compound & symmetry & case & method & remark & volume per atom [Å³ per atom] & measured \\
\hline
Sr4S3Se & P4/mmm & at 0.5 GPa & optB88-vdW & - & 28 & - \\
Na2LaO6I & R-3 & -1% biaxial strain in the (11-20) plane & MACE-MPA-0 (machine-learned potential) & - & 14 & - \\
K2CdZnF6 & Fm-3m & - & GGA-PBEsol & - & 15 & - \\
SrGa2As2 (strontium gallium arsenide) & R-3m & - & vdW-DF3-opt2 & - & 25 & - \\
RbIO3 & R3m & - & DFT-LDA & - & 16 & RbIO3 (Pm-3m): volume 18.47 Å³/atom (diffraction) \\
V-Fe compound V2Fe5 & I4/mmm & - & r²SCAN & - & 12 & - \\
α-Bi2Te3 & - & - & rev-vdW-DF2 & - & 35 & volume 33.87 Å³/atom (diffraction) \\
alpha-HgS & - & - & r²SCAN+D3(BJ) & - & 24 & volume 23.55 Å³/atom (diffraction) \\
Sr(OH)2·H2O & Pmc2_1 & - & r²SCAN+rVV10 & - & 9 & - \\
Cs2Cd3Te4 (cesium cadmium telluride) & Pnma & - & r²SCAN+rVV10 & - & 38 & Cs2Cd3Te4 (Ibam): volume 37.08 Å³/atom (diffraction) \\
Zr2TiC3 (zirconium titanium carbide) & I4/mmm & - & r²SCAN+rVV10 & - & 12 & - \\
Th3PaSe4 (thorium protactinium selenide) & I4/mmm & - & r²SCAN+rVV10 & - & 25 & - \\
CsNa2RhCl6 (cesium sodium rhodium chloride) & R-3 & at 8 GPa & PET-MAD-S 1.6 (machine-learned potential) & - & 22 & - \\
BaO4 (barium oxide) & P2/m & - & rev-vdW-DF2 & doubtful: the cell isn't fully relaxed & 15 & - \\
CoCu3Sn6 & P3m1 & - & MACE-MPA-0 (machine-learned potential) & - & 21 & - \\
La-Rh-Sn compound LaRh2Sn2 & P4/nmm & - & r²SCAN & - & 22 & - \\
Rb3Pa2O5F2 & I4/mmm & - & r²SCAN & - & 19 & - \\
In3CrNi2O6 (indium chromium nickel oxide) & C2/m & - & HSE & - & 12 & - \\
C14H13N5OZn & P-1 & - & r²SCAN+rVV10 & - & 9 & - \\
Cu3SbSe4 & I-42m & - & r²SCAN & - & 23 & volume 22.59 Å³/atom (diffraction) \\
Pt5NiPdSi2 (platinum nickel palladium silicide) & I-4m2 & - & r²SCAN & - & 16 & - \\
Mn-Fe-Co-Pd compound MnFe4Co2Pd & I4/mmm & - & GGA-PBEsol & - & 12 & - \\
La-Ni compound La5Ni & Cm & - & r²SCAN & - & 34 & - \\
BaLaCuCmO5 & Cmmm & - & r²SCAN & - & 15 & - \\
Fe3Ru3Ag & Cm & - & r²SCAN & - & 14 & - \\
(NO)(BrOF4) & Pnma & - & r²SCAN+rVV10 & - & 14 & - \\
GdHSe & P-6m2 & - & r²SCAN & - & 17 & - \\
orthorhombic NiGe & - & - & GGA-PBEsol & - & 13 & volume 13.40 Å³/atom (diffraction) \\
BaHBrCl & Pm & +1% biaxial strain in the (001) plane & GGA-PBEsol & - & 26 & - \\
TaPdGe (tantalum palladium germanide) & P-6m2 & - & r²SCAN & - & 16 & - \\
Ta-Al compound TaAl8 & I4/mmm & - & r²SCAN & - & 16 & - \\
Zr4Se3S & C2 & - & Hartree-Fock & - & 21 & - \\